- Sr2Hf3O8 (C2/m), Tm on Sr's site: r2SCAN with HSE06 band edges (remark: further charges may be stable) no-phonon line energy for hole trapping by the defect in charge state 0 5.20 eV, structural relaxation energy after a defect of charge 0 captures a hole 1.16 eV, average phonon energy for hole capture in charge state 0 59 meV, lower limit of the Huang-Rhys parameter for hole capture at q = 0 19.5, classical hole capture barrier from the configuration coordinate diagram (initial charge 0) 3.52 eV, free-to-bound emission peak (radiative hole capture, initial q = 0) 4.04 eV
- monoclinic NaBrO2 (P21/c, no. 14): r2SCAN mean atomic volume 16.9 Å³/atom
- tetragonal Ti5Si4 (001) contact to tetragonal Ba2ZrO4 (001): r2SCAN+rVV10 with HSE06 band edges (remark: this method failed a lab check: a barrier's change between two metals on one substrate) φ_Bn 0.274 eV, φ_Bp 4.34 eV
- monoclinic Ta2NbSe2S4 (Cm, no. 8): r2SCAN+D4 layer exfoliation energy 17.4 meV Å⁻², exfoliation energy excluding the vdW contribution 4.64 meV Å⁻²
- Mg3N2 (Ia-3), S on N's site, site 8a at 0 0 0: r2SCAN with HSE06 band edges (remark: further charges may be stable) E(+1/0) - E_VBM 2.72 eV, E_CBM - E(+1/0) 0.03 eV
- A15 Nb3In, +1% biaxial strain parallel to (001): r2SCAN mean atomic volume 18.9 Å³/atom; vs expt.: unstrained Nb3In (Pm-3n): volume = 18.64 Å³/atom (diffraction)
- wurtzite BeO: r2SCANh bulk elastic modulus 230 GPa; vs expt.: bulk modulus = 220 GPa (room temperature or extrapolated to static limit)
- SrBi2O6 (P-31m), interstitial O: r2SCAN with HSE06 band edges zero-phonon line (ZPL) for electron capture at q = +2 1.79 eV, classical barrier height E_b for radiationless electron capture at defect charge +2 0.00 eV
- Ba4Nb2O9 (P63/m), holes: HSE06 + SOC (remark: The holes are so heavy that they may hop rather than move in bands, which the calculation assumes) 900 K Seebeck coefficient when doped to 1e+18 carriers per cubic centimeter 830 uV/K, 900 K Seebeck coefficient when doped to 1e+19 carriers per cubic centimeter 632 uV/K, 900 K Seebeck coefficient when doped to 1e+20 carriers per cubic centimeter 434 uV/K, 900 K Seebeck coefficient when doped to 1e+21 carriers per cubic centimeter 235 uV/K
- orthorhombic Cu2SiS3 (Imm2, no. 44), p-type transport: r2SCAN + SOC (remark: The undoped crystal's own electrons and holes change the coefficient by 10 μV/K or more up to 10¹⁹ per cm³ at 600 K and up to 10²⁰ at 900 K, and the second set's often at heavier doping and lower temperature too. Those values, of which some even have their sign reversed, hang on the gap, and on giving electrons and holes the same relaxation time. r2SCAN usually makes a gap too narrow. HSE06 gives these bands a gap of 1.14 eV) 600 K Seebeck coefficient when doped to 1e+18 carriers per cubic centimeter -94 uV/K, 600 K Seebeck coefficient when doped to 1e+19 carriers per cubic centimeter 322 uV/K, 600 K Seebeck coefficient when doped to 1e+20 carriers per cubic centimeter 255 uV/K, 600 K Seebeck coefficient when doped to 1e+21 carriers per cubic centimeter 75 uV/K
- vertical PtSeTe/PtSeS heterostructure of monolayers: r2SCAN+rVV10 with HSE06 band edges E_c(PtSeTe) - E_c(PtSeS) 0.555 eV
- rhombohedral MgTe (R3m, no. 160): PBEsol theoretical E_gap 2.36 eV; vs expt.: MgTe (phase not stated): band gap = 3.49 eV
- monoclinic Gd2MoO6: r2SCAN max. phonon frequency 879 cm-1, highest longitudinal-optic mode frequency at the Brillouin zone centre 874 cm-1, average phonon wavenumber 346 cm-1, Debye temperature from the first moment of the phonon density of states 664 K, widest gap in the phonon density of states 97 cm-1, vibrational zero-point energy 64.4 meV per atom
- tetragonal SrAgInSn2 (I-4m2, no. 119): r2SCAN ⟨q_Bader⟩(Sr) 1.44 e, ⟨q_Bader⟩(Ag) -0.37 e, ⟨q_Bader⟩(In) 0.03 e, ⟨q_Bader⟩(Sn) -0.55 e
- orthorhombic Au2GaSn2 (Cmc21, no. 36), +1.2% [010] uniaxial strain: HSE06 DOS near E_F (about ±0.2 eV) 0.220 states/eV per atom, strain energy 0.787 meV per atom, uniaxial stress (tension positive) 0.887 GPa
- hexagonal CaZrAu2Ga2 (P-6m2, no. 187), neutral zirconium vacancy: r2SCAN change in net magnetic moment per vacancy 0.00 μB
- monoclinic Cu2In2Te3I2 (C2, no. 5): r2SCAN+rVV10 mass density 5.70 g/cm^3, E_coh per atom 3.01 eV per atom
- monoclinic Y5TeSe5 (C2/m, no. 12), (010) surface, slab thickness = 8.6 Å: r2SCAN+SOC (remark: doubtful: it includes the strain energy of another functional's geometry) surface energy per unit area 0.44 J m-2
- AgZn2O(BO3) (P1): r2SCAN+rVV10 bulk elastic modulus 70 GPa
- monoclinic KPb2P5O15 (Pc, no. 7): r2SCAN conduction-band density-of-states effective mass 1.4 m_0, effective density of states at the conduction band edge at 300 K 4e+19 per cm³, energy distance from the lowest conduction band to the next 0.51 eV, effective mass of holes 3.8 m_0, valence band DOS mass 4.7 m_0, N_v at 300 K 2.6e+20 per cm³
- CdZn4Te5 (P3m1): HSE06 + SOC undoped thermopower at 900 K with ∇T along a -448 uV/K
- monoclinic La2FeGaO6 (P21/c, no. 14), 600 K: r2SCAN+U lattice contribution to the thermal conductivity parallel to a 2.9 W/mK, κ_L along b 2.5 W/mK, lattice thermal conductivity along the c axis 2.6 W/mK
- Rb2CaBrCl3 (Immm): r2SCAN+rVV10 closest Ca–Cl contact distance 2.65 Å, closest Ca–Br contact distance 2.78 Å, closest Rb–Cl contact distance 3.17 Å
- hexagonal DyRu3B2 (P6/mmm, no. 191): r2SCAN reflectivity (450 nm) 44 %, reflectivity (550 nm) 44 %, reflectivity (633 nm) 60 %, reflectivity (650 nm) 63 %
- B2 TlCl (110) grown on cubic ZnS (110): r2SCAN+rVV10 work of separation 0.606 J m-2, minimum distance across the interface d_min 2.45 Å, interfacial dipole shift -1.36 eV
- tetragonal Ca2MgPt4Si3 (P-4m2, no. 115): r2SCAN mean atomic volume 17.9 Å³/atom
- hexagonal Hf4AlSnN2 (P-6m2, no. 187): r2SCAN bare conduction-electron plasma energy E_p 4.51 eV, lowest bare plasma energy over all polarisations 2.98 eV, lowest plasmon frequency 16.71 eV, opaque-surface solar absorptance α_sol 43 %, daylight transmittance of a 10 nm film 23 %, hyperbolic window width 0.00 eV
- monoclinic CsNbWO6 (Cc, no. 9): r2SCAN net magnetization 0.00 μB/atom
- rhombohedral Ba2SrSi6 (R-3, no. 148): TM E_form -0.44 eV per atom
- AgCuF6 (C2): r2SCAN (remark: doubtful: two programs disagree under PBEsol) average distance from Ag to its 6 nearest neighbors 2.053 Å
- RhV3Te8 (C2/m): r2SCAN+rVV10 mean atomic volume 25.9 Å³/atom
- monoclinic Li2MnSbSe4 (P2/m, no. 10): r2SCAN Mn 3d orbital occupancy per atom 5.3, occupied Mn 3d band center relative to the Fermi level -3.20 eV, Sb 5s orbital occupancy per atom 1.8, occupied Sb 5s band center relative to the Fermi level -8.62 eV, Sb 5p orbital occupancy per atom 2.4, Se 4p orbital occupancy per atom 4.8